Within HISS, Ba2CdCaSe4 (P2/m) is found to have a computed minimum direct energy gap of 2.706 eV.

PtSSe (P63mc, No. 186) was studied in HSE06, where its computed minimum direct energy gap equals 1.587 eV and its hole effective mass (harmonic mean over directions) equals 0.886 mₑ.

Within r2SCAN, ordered In0.6Al0.4P0.2Sb0.8 (C2, No. 5) (+3% equibiaxial strain in (001)) is found to have a computed minimum direct energy gap of 0.483 eV.

Within HSE06, TaNaSe2 (P-6m2, No. 187) is found to have a computed minimum direct energy gap of 1.653 eV.

K2NiF4-type SnBa2O4 was studied in GW (G0W0@r2SCAN), where its computed minimum direct energy gap equals 5.066 eV.

Within HSE06, Al3In4As4P3 (R3m, No. 160) (P = 6 GPa) is found to have a computed minimum direct energy gap of 1.632 eV.

LiPbIrH6 (F-43m) was studied in LC-ωPBE, where its computed minimum direct energy gap equals 7.468 eV.

Sc2S3 (Fddd, No. 70) (P = 0.5 GPa) was studied in r2SCAN, where its computed minimum direct energy gap equals 1.382 eV. In experiments on Sc2S3 (Fddd) at ambient pressure, the band gap is 2.53 eV (powder, diffuse reflection spectroscopy).